First-principles data

| Crystal | Space group | Functional | Entropy of lattice vibrations at 50 K [J/(mol K)] | Entropy of lattice vibrations at 100 K [J/(mol K)] | Entropy of lattice vibrations at 200 K [J/(mol K)] | Entropy of lattice vibrations at 298 K [J/(mol K)] | Entropy of lattice vibrations at 600 K [J/(mol K)] | Entropy of lattice vibrations at 1000 K [J/(mol K)] | lab value |
|---|---|---|---|---|---|---|---|---|---|
| Cu2ZnGeSe2S2 | Fmm2, #42 | DFT-r2SCAN | 32.0 | 93.6 | 195.2 | 266.4 | 400.0 | 500.8 | - |
| YAB (YAB) (YAl3(BO3)4) | R32, #155 | DFT-r2SCAN | 6 | 36 | 130 | 230 | 478 | 704 | - |
| Mn3Ga2O8 | C2/m | r2SCAN+U | 9 | 43 | 130 | 212 | 402 | 558 | - |
| PrTeCl | P4/nmm, #129 | r2SCAN+rVV10 | 15.3 | 45.3 | 88.8 | 117.0 | 168.3 | 206.4 | - |
| manganese orthotitanate (Mn2TiO4) | P4322, #95 | r2SCAN+U | 7.0 | 30.1 | 87.5 | 137.2 | 244.3 | 329.7 | standard entropy = 170.3 J/(mol K) (tetragonal, 298 K) |
| Co2(AsO4)Cl | P21/m | r2SCAN+U | 11.2 | 45.6 | 116.8 | 173.6 | 294.4 | 391.2 | - |
| α-dicobalt silicide (Co2Si) | - | DFT-r2SCAN | 2.4 | 14.4 | 44.7 | 69.0 | 117.6 | 154.8 | - |
| CrGe | P213 | DFT-r2SCAN | 4.8 | 19.6 | 45.6 | 63.6 | 97.4 | 122.6 | - |
| InAsS3 | Pnma, #62 | r2SCAN+rVV10 | 20.5 | 55.5 | 117.0 | 161.0 | 244.0 | 307.0 | - |
| iron(III) phosphite (Fe2(HPO3)3) | P63/m, #176 | r2SCAN+U | 20 | 68 | 168 | 255 | 461 | 646 | - |
| SrCr2As2 | I4/mmm, #139 | DFT-r2SCAN | 21.0 | 64.0 | 132.0 | 178.0 | 262.5 | 325.5 | - |
| Na6CoSe4 | P63mc, #186 | DFT-r2SCAN | 52 | 156 | 314 | 416 | 604 | 742 | - |
| ZnWF6 | R-3, #148 | r2SCAN+U | 23.2 | 68.8 | 152.0 | 216.0 | 344.0 | 443.2 | - |
| GaSiAsS | P3m1 | r2SCAN+rVV10 | 11.2 | 34.4 | 77.6 | 110.8 | 175.6 | 225.6 | - |
| γ-sodium molybdate (Na2MoO4) | - | DFT-r2SCAN | 22.4 | 63.0 | 133.0 | 184.1 | 289.1 | 373.8 | Na2MoO4 (Fd-3m): standard entropy = 159.7 J/(mol K) (298.15 K, evaluated compilation) |
| LiScSiO4 | Pnma, #62 | DFT-r2SCAN | 2.8 | 17.5 | 62.3 | 104.3 | 202.3 | 284.9 | - |
| Na6O(SO4)2 | Fm-3m, #225 | DFT-r2SCAN | 24 | 97 | 243 | 357 | 600 | 801 | - |
| PtAlCrO6 | P42nm, #102 | DFT-r2SCAN | 3.6 | 18.9 | 69.3 | 121.5 | 248.4 | 356.4 | - |
| SrRhF6 | P-1, #2 | DFT-r2SCAN | 19.2 | 61.6 | 140.8 | 202.4 | 328.0 | 426.4 | - |
| TlScTe2 | R-3m | r2SCAN+rVV10 | 40.8 | 89.2 | 151.2 | 189.6 | 258.4 | 309.2 | - |
| BaSbF5 | Pbcm, #57 | DFT-r2SCAN | 28.7 | 77.0 | 157.5 | 216.3 | 330.4 | 417.9 | - |
| rhombohedral bismuth triiodide (BiI3) | - | r2SCAN+rVV10 | 60.0 | 116.0 | 181.2 | 220.0 | 289.6 | 340.4 | standard entropy = 224.7 J/(mol K) (298.15 K, quoted from Cubicciotti) |
| PbO2 | Pnma | DFT-r2SCAN | 7.5 | 21.0 | 48.0 | 70.2 | 117.0 | 153.9 | PbO2 (P42/mnm): standard entropy = 69 J/(mol K) (298 K) |
| InGaAl2O6 | C2/c | DFT-r2SCAN | 10 | 37 | 102 | 163 | 305 | 424 | - |